DFT results

Calculations on BaMnCl5 in Pmmm with r2SCAN+U yield a calculated smallest direct band-gap energy E_g,dir of 1.28 eV. Calculations on zinc-blende ZnO(110) surface with the study of adsorption in HSE06+D4 (starting from r2SCAN's structures) yield an E_ads of OH (HSE06+D4) of 1.58 eV. Calculations on C2HN3 in Cc with r2SCAN yield a net magnetic moment μ of 0.0 μB per atom. Calculations on Sr2CoO3F in Aea2 with r2SCAN yield a ΔE_f of -2.7 eV per atom. With HSE06, we obtain for FeNa2Br4 in Cmmm a calculated smallest direct band-gap energy E_g,dir of 3.77 eV. Calculations on TlSiH2Cl in P2_1/m with the Bethe-Salpeter equation (on r2SCAN's bands) yield a BSE-calculated electron–hole binding energy of the lowest-lying spin-singlet exciton of 0.367 eV, an energy separation from S_1 to the first bright excitonic state of 0.000 meV, a total oscillator strength density of the lowest-lying bright exciton of 3.71 per nm³, an oscillator strength of the first bright exciton along its strongest polarization direction of 11.1 per nm³ and an exciton singlet–triplet splitting of 279.9 meV. Calculations on Y3Li2O5 in C2/m (wavelength: 633, thickness: 200) with PBEsol yield a smallest principal plasma frequency ħω_p of 1.98 eV, a width of the transparency window above the lowest plasmon of 2.83 eV, a R(633 nm) of 36 %, a Q_LSP (−ε′/ε″) at 633 nm of 0.00, a L* colour parameter of 52 and an a* (CIE 1976 L*a*b*) of 19. With PBE, we obtain for W2CSi in P-6m2 a ΔE_f of 0.0 eV per atom. Calculations on zinc-doped InAs containing 47 mol% GaAs, with a dopant concentration of 10^18.5 cm⁻³, after growth in 10^−1 bar of hydrogen at 850 °C and anion share 0.2 followed by annealing at 400 °C with VASP (PBEsol) yield a log₁₀ of the valence-band hole concentration in cm⁻³ of 18.57, an acceptor energy level of 0.0181 eV and a chemical potential excess over saturation of -0.798 eV. Calculations on HgPdS2 in P21/c with HSE06 yield a calculated smallest direct band-gap energy E_g,dir of 1.86 eV. With PET-OMAD-S (machine-learned potential), we obtain for AlIn2P2As in I-4m2 a lowest zone-centre optic mode frequency (negative when imaginary) of 53.27 1/cm. Calculations on scheelite-type silver perrhenate with HSE06@PBE yield a calculated direct band gap of 3.917 eV. Calculations on Ni2AcYO5 in P4/mmm with r2SCAN+U+rVV10 yield a volumetric mass density of 7.87 g cm⁻³ and a signed distance to the hull of all other phases (positive above) of 91 meV atom⁻¹. Calculations on the (331) surface of SrCaPt in F-43m with r2SCAN+rVV10 yield a surface energy γ of 0.7 J/m². Calculations on KZnHF2 in P4/mmm with r2SCAN yield an average volume per atom of 12 Å³ per atom. Calculations on AuBaP in P6_3/mmc with revTPSS yield a density of states within about 0.2 eV of the Fermi energy of 0.156 states/eV per atom. Calculations on Ni3N in P6322 with PBE (remark: doubtful: it includes the strain energy of another functional's geometry) yield a ΔE_f of 0.0 eV per atom. Calculations on Tl2ZnTe2 in Ibam with r2SCAN, of the electrons alone, at long wavelengths yield a birefringence magnitude of 0.022 and an optical index n of 3.270. With PBE, we obtain for LaAuTe in Pnma a ΔE_f of -1.2 eV per atom. Calculations on NbZr2TiN4 in P-6m2 with PET-MAD-S 1.6 (machine-learned potential) yield a lowest zone-centre optic mode frequency (negative when imaginary) of 117.5 1/cm. With r2SCAN, we obtain for Be (beryllium) in Pnma a net magnetic moment μ of 0.0 μB per atom. With r2SCAN, we obtain for GdBO3 (gadolinium borate) in Pnma a volumetric mass density of 4.33 g cm⁻³, a signed distance to the hull of all other phases (positive above) of 467 meV atom⁻¹ and an E_coh per atom of 6.59 eV per atom. Calculations on AsB3N4 in P-43m with GFN1-xTB (tight binding) (remark: without LO-TO splitting) yield a highest-frequency Γ mode without LO–TO splitting of 1017 1/cm. With PBEsol+SOC, we obtain for Ir (iridium) (under uniaxial strain of +1.2% in the [001] direction) an average volume per atom of 14 Å³ per atom. In the lab, unstrained Ir (Fm-3m) shows a volume of 14.15 Å³/atom (diffraction). Calculations on RbBrF6 (rubidium hexafluorobromate) in R-3m with r2SCAN with independent particles and HSE06's gap, where absorption reaches 1 per μm (remark: by direct transitions alone, 0.04 eV above the indirect gap) yield a photon energy at α = 1 × 10⁴ cm⁻¹ of 5.20 eV. With r2SCAN+U, we obtain for LiAuCr2O4 in Cm a ΔE_f of -2.0 eV per atom. With HSE03, we obtain for T2-Al2MgC2 a calculated energy band gap of 2.3 eV. Calculations on NaCl-type strontium telluride with PBEsol yield a conduction-band effective mass of 0.33 m_e. Calculations on NiLuLa2O6 in P2_1/c with r2SCAN yield a first-step weight loss due to O2 release of 1.3 %. Calculations on Be2Th3Si3F in P-62m with r2SCAN yield a volumetric mass density of 7.52 g cm⁻³, an E_coh per atom of 5.58 eV per atom and a density of states at the Fermi level of 0.435 per eV per atom. With r2SCAN, we obtain for LiHgVO4 in P1 a volumetric mass density of 5.37 g cm⁻³, a signed distance to the hull of all other phases (positive above) of 15 meV atom⁻¹ and an E_coh per atom of 4.50 eV per atom. With r2SCAN, we obtain for rocksaline MoMgN2 an average volume per atom of 10 Å³ per atom. Measurements on it find a volume of 9.68 Å³/atom (298 K, diffraction).